Simulation summary

## MoP (0001)/InSe (0001) (P-6m2) interface
r²SCAN+rVV10 results
shortest distance across: 2.49 Å
interface dipole: -0.904 eV

## Hf2TiPd4As4 [P1], neutral Hf_As center (next to 2 Hf, 4 Pd and 2 Ti), 33-atom cell, μ_i = μ_i(pure element)
r2SCAN results
defect formation energy: 1.0 eV

## Bi13O20 [I23]
r2SCAN results
volume: 17 Å³ per atom
experiment: volume 16.32 Å³/atom (diffraction)

## Ca2Sb2O7 [C2/m]
TASK results
calculated smallest direct gap: 4.210 eV

## Rh2AuZn8 [C2/m]
r2SCAN results
states at the Fermi level: 0.22 per eV per atom

## BaGa4 [I4/mmm]
r2SCAN results
percent change of axes for 1 percent of volume (a): 0.35
percent change of axes for 1 percent of volume (c): 0.29

## Fe7B3(10-11) surface [P6_3mc]
r2SCAN results
surface energy: 2.6 J/m²

## ZrFeAs2 [P4/nmm]
r2SCAN results
electrons per atom (filled shells, Zr 4d): 3.2
band centre from the Fermi level (filled shells, Zr 4d): -3.49 eV
electrons per atom (filled shells, Fe 3d): 6.7
band centre from the Fermi level (filled shells, Fe 3d): -3.18 eV
electrons per atom (filled shells, As 4s): 1.6
band centre from the Fermi level (filled shells, As 4s): -12.16 eV